compound & space group & case & functional & remark & result & measured \\
\hline
BaFe$_2$O$_4$ & Cmc2$_1$, orthorhombic & - & r2SCAN+U & - & largest on-site spin moment (sphere-integrated) 3.67 μB; relative energy of the lowest-lying non-altermagnetic spin structure (lowest altermagnet taken as zero) -33 meV per magnetic atom & ordered moment = 3.74 μB (gamma, stuffed tridymite, orthorhombic Cmc2_1, for Fe, 300 K, neutron powder diffraction) \\
RbAu4TlP2 & I-4 & - & r2SCAN+rVV10 & - & energy spacing of the two uppermost valence bands 0.00 eV & - \\
SnPtS$_3$Te & P3m1, trigonal & neutral vacant Te site (VTe), 24-atom supercell, referenced to the pure elements & HSE06 & doubtful: it includes the strain energy of another functional's geometry & energy of formation -0.42 eV & - \\
Ba$_2$Cu$_4$SnGe$_3$ & P$\bar{4}$m2, tetragonal & - & r²SCAN & - & unscreened Drude ħω_p 4.92 eV; minimum unscreened ħω_p over polarizations 3.74 eV; lowest plasmon frequency 12.34 eV; plasmonic figure of merit −ε′/ε″ at 633 nm 0.52; solar energy absorption of an opaque layer 41 %; T$_{lum}$ (film thickness 10 nm) 47 % & - \\
In$_{27}$As$_{26}$I & F$\bar{4}$3m, cubic & - & GGA-PBEsol & - & bulk elastic modulus 52 GPa & - \\
B-Nb$_2$O$_5$ & - & - & HSE06 & - & volume per atom 12.0 Å³/atom & volume = 11.91 Å³/atom (diffraction) \\
BaSrOsH6 & F-43m & - & HISS & - & CBM effective mass 1.00 m0 & - \\
SrB$_2$S$_4$ & R$\bar{3}$, rhombohedral & n-type conduction & r2SCAN + spin-orbit coupling & - & thermopower at 300 K for a doping level of 1e+18 cm⁻³ -677 μV/K; thermopower at 300 K for a doping level of 1e+19 cm⁻³ -479 μV/K; thermopower at 300 K for a doping level of 1e+20 cm⁻³ -283 μV/K; thermopower at 300 K for a doping level of 1e+21 cm⁻³ -104 μV/K & - \\
Cs$_2$NaVO$_4$ & P2$_1$/m, monoclinic & - & r2SCAN+rVV10 & - & r²SCAN fraction of the positive part of CTE(300 K) compensated by modes with γ$_i$ < 0 0.00 % & - \\
LaCuHgAu & C2/m, monoclinic & (2+2) SL & r²SCAN & - & volume per atom 22.6 Å³/atom & - \\
GaSb(001)/AuAl$_2$ interface & - & - & r²SCAN & - & interfacial energy 0.60 J/m^2 & - \\
Fe$_2$Co$_5$ & C2/m, monoclinic & - & r²SCAN & - & formation enthalpy -0.12 eV per atom & - \\
Hf$_3$Zr$_3$FeTe$_2$ & P$\bar{6}$2m, hexagonal & - & r²SCAN & - & bulk elastic modulus 121 GPa & - \\
BaGa$_2$GeSe$_6$ & P1, triclinic & - & r2SCAN+rVV10 and r2SCAN & - & strongest IR peak position 252 cm-1; intensity of the strongest infrared line 342 km/mol; total infrared absorption intensity 1867 km/mol; highest longitudinal-optic (LO) polar mode frequency 302 cm-1 & - \\
In$_4$AlPAs$_4$ & Imm2, orthorhombic & +1% uniaxial deformation along [100] & r²SCAN & - & lowest zone-center optical phonon frequency (negative if imaginary) 47.45 cm-1 & - \\
Nb$_3$B$_2$As & P6$_3$/mmc, hexagonal & - & r²SCAN & - & magnitude of C$_Q$(As) 36.1 MHz; highest ν$_{NQR}$(As) 18.1 MHz & - \\